DFT results

CFe2Sn2Th2 in C2/m / DFT-r2SCAN / calculated band gap: 0.00 eV
B2GeRu5Ti2 in P4/mbm / DFT-r2SCAN / electrons per atom (filled shells, Ti 3d): 2.7 / band centre from the Fermi level (filled shells, Ti 3d): -2.12 eV / electrons per atom (filled shells, Ru 4d): 7.3 / band centre from the Fermi level (filled shells, Ru 4d): -2.80 eV / electrons per atom (filled shells, Ge 4s): 1.2 / band centre from the Fermi level (filled shells, Ge 4s): -9.88 eV
Ca2Ge4Pd3Rh in P-4m2 / DFT-r2SCAN / electrons per atom (filled shells, Rh 4d): 8.4 / band centre from the Fermi level (filled shells, Rh 4d): -2.91 eV / electrons per atom (filled shells, Pd 4d): 9.3 / band centre from the Fermi level (filled shells, Pd 4d): -3.84 eV / electrons per atom (filled shells, Ge 4s): 1.5 / band centre from the Fermi level (filled shells, Ge 4s): -8.92 eV
MgMoO6Ra2 in Fm-3m, at 300 K / DFT-r2SCAN / frequency below which heat is carried (50%): 60 cm-1 / frequency below which heat is carried (90%): 235 cm-1
K4O4Rb3 in Amm2 / DFT-r2SCAN / net magnetic moment: 0.09 μB/atom
4H(a)-Se2Ta / HSE06+D3(BJ) / volume: 20.4 Å³/atom; vs lab value: Se2Ta (P63/mmc): volume = 21.58 Å³/atom (diffraction)
interface between CuAu(101) and Ga2O3(0001) (corundum structure) / r2SCAN+rVV10 with HSE06 band edges / electron barrier: 1.93 eV
K7BaLu2B15O30 in R32 / DFT-r2SCAN / electrons per atom (filled shells, K 3p): 6.0 / band centre from the valence band top (filled shells, K 3p): -11.33 eV / electrons per atom (filled shells, Ba 5p): 5.9 / band centre from the valence band top (filled shells, Ba 5p): -10.16 eV / electrons per atom (filled shells, Lu 5d): 1.2 / band centre from the valence band top (filled shells, Lu 5d): -2.71 eV
CsLa2CuSe4 in Cmcm, (100) surface, ending in CsLa2CuSe4 over CsLa2CuSe4, from the bulk band edges / r2SCAN+rVV10 / surface ionization energy: 4.24 eV
Ag2Ga4La3 in C2/m / DFT-r2SCAN / elastic constant (C11): 114 GPa / elastic constant (C12): 46.3 GPa / elastic constant (C13): 36.8 GPa / elastic constant (C22): 134 GPa / elastic constant (C23): 44.5 GPa / elastic constant (C33): 110 GPa
Si(100) covered by SrSi, with Ca segregation / r2SCAN with HSE06 band edges (remark: this method failed its lab check) / electron barrier: 0.38 eV / hole barrier: 0.74 eV
GaMo4S8 in F-43m / r2SCAN shifted to the HSE06 gap / refractive index at long wavelengths: 3.34 / electronic permittivity: 11.2 / refractive index at 589 nm: 3.61 / onset of direct absorption at 1 per μm: 1.10 eV / calculated onset above band gap: 0.10 eV / onset of direct absorption at 10 per μm: 1.35 eV
Cs2HgPo2 in C2/m / AM05 (remark: doubtful: it includes the strain energy of another functional's geometry) / formation energy: -0.71 eV/atom
Mn2Ni2PdPt in P4/mmm / DFT (LDA) (remark: doubtful) / magnetocrystalline anisotropy (positive for an easy axis): 0.356 meV/atom / magnetocrystalline anisotropy per volume (positive for an easy axis): 4.615 MJ/m³
Ba2InBi4 in I4/mmm / r2SCAN+rVV10 / quadrupole coupling size (In): 80.6 MHz / highest NQR line (In): 13.4 MHz / field gradient Vzz (Bi): -81.5 ×10²¹ V/m² / field gradient's asymmetry (Bi): 0.51 / quadrupole coupling size (Bi): 832 MHz / highest NQR line (Bi): 136 MHz
In2O5Sn in Cmcm, indium-on-tin antisite defect, in the growth that favours it most / r2SCAN with HSE06 band edges / formation energy with Fermi level at valence band top (charge +2): 0.46 eV / formation energy with Fermi level at valence band top (charge +1): 0.94 eV / formation energy with Fermi level at valence band top (charge 0): 1.72 eV / formation energy with Fermi level at valence band top (charge -1): 3.00 eV